Calculated properties

| Formula | Space group | Case | Functional | Remark | Result |
|---|---|---|---|---|---|
| NbC (001)–In (101) interface | - | - | r2SCAN+rVV10 | - | interfacial work of separation 1.19 J/m²; adhesion work (no more than twice the surface energy of the metal) 1.03 J/m²; θ_c 0 deg; interfacial distance 2.56 angstrom |
| Co3Ag2Cu | C2/m | on the lattice of Co3Ag2Al | PBEsol | - | lowest optical-branch frequency at the BZ center (negative for an imaginary mode) 86.06 cm⁻¹ |
| Cs2ZnTiTe4 | I-42m, tetragonal | - | PBEsol | without LO-TO splitting | highest-frequency Γ mode without LO–TO splitting 267 cm⁻¹ |
| Sr4Ca2P3At3 | C2/m | - | r2SCAN+D3(BJ) | doubtful | effective mass of electrons 0.47 mₑ |
| Mg5Rh2Pd | Pbam | - | r²SCAN | - | average Bader volume per Mg atom 6.0 Å^3; average Bader volume per Rh atom 34.8 Å^3; average Bader volume per Pd atom 30.4 Å^3 |
| hexagonal Li3As (0001) covered by rhombohedral Bi2Se3 (0001) | - | - | r2SCAN+rVV10 with HSE06 band edges | - | valence band step from Li3As to Bi2Se3 -0.748 eV; conduction band step from Li3As to Bi2Se3 -1.61 eV |
| Pa2Os6B | Fm-3m, cubic | - | r2SCAN+rVV10 | - | ρ_calc 19.28 g/cm³; energy relative to the most stable decomposition products -64 meV/atom; E_coh 8.34 eV/atom; DOS at E_F 0.49 per eV per atom |
| LaRu2Si2 | I4/mmm, tetragonal | Ru and Si on each other's sites, charge: 0 | r²SCAN | - | total energy change on exchanging the positions of two nearby atoms 3.93 eV |
| Mg6Pd5Sn | Immm | - | r²SCAN | - | L* value 86; a* value 0.00; b* value 7; CIELAB chroma C* 7 |
| K2CuVCl6 | C2, monoclinic | - | r2SCAN+U+rVV10 | - | mean atoms-in-molecules (AIM) charge on K 0.88 e; mean atoms-in-molecules (AIM) charge on Cu 0.75 e; mean atoms-in-molecules (AIM) charge on V 1.73 e; mean atoms-in-molecules (AIM) charge on Cl -0.71 e |
| Sr3CaTa2O9 | P21/c, monoclinic | ion: Mn2+ | a hybrid's calculation of manganese's light (HSE06 ΔSCF on r2SCAN+U's structure, scaled to measurement) | - | Mn²⁺ photoluminescence (PL) energy 1.86 eV |
| Ba2Ca | R-3m | - | r²SCAN | - | ε_2^inter(3 eV) 2.9; ε_2^inter(5 eV) 2.0 |
| MgMnV2O6 | C2/c | - | r2SCAN+U | - | average spin moment m_s per Mn site including the moments it induces 5 Bohr magnetons; average spin moment m_s per V site including the moments it induces 1 Bohr magnetons |
| chalcopyrite AgGaSe2 | I-42d | - | HSE06 + spin-orbit coupling | - | intrinsic conductivity normalised by the relaxation time τ at 900 K 0.00097 ×10¹⁸ per Ω m s |
| LiScAgAl | F-43m, cubic | - | PBEsol | without LO-TO splitting | highest-frequency Γ mode without LO–TO splitting 380 cm⁻¹ |
| Ga4SnSb2Se | I-42m, tetragonal | electrons | HSE06 + spin-orbit coupling | - | maximum S²σ/τ at 300 K for abs(S) ≥ 100 μV/K 3.9 ×10¹⁰ W/(m K² s); maximum S²σ/τ at 600 K for abs(S) ≥ 100 μV/K 13 ×10¹⁰ W/(m K² s); maximum S²σ/τ at 900 K for abs(S) ≥ 100 μV/K 32 ×10¹⁰ W/(m K² s) |